Computed values

When SrTa4O11 (P6322) (at 16 GPa) is calculated with HSE06, the lattice parameter a is 6.078 Å, the lattice parameter c is 12.09 Å, the crystal density is 8.477 g/cc, the ⟨dNN⟩ is 1.980 Å, the shortest O nearest-neighbour distance is 1.931 Å and the maximum first-shell O–neighbour separation r_max is 2.001 Å. As measured, SrTa4O11 (P6322) at ambient pressure has a = 6.254, c = 12.332 Å (295 K, diffraction).

We ran r2SCAN+rVV10 on non-crystalline Te-As-Ge-Se (27 at.% As, 19 at.% Ge and 14 at.% Se, balance Te) (remark: a learned potential made the glass) and found that its volumetric mass density is 5.02 g/cc.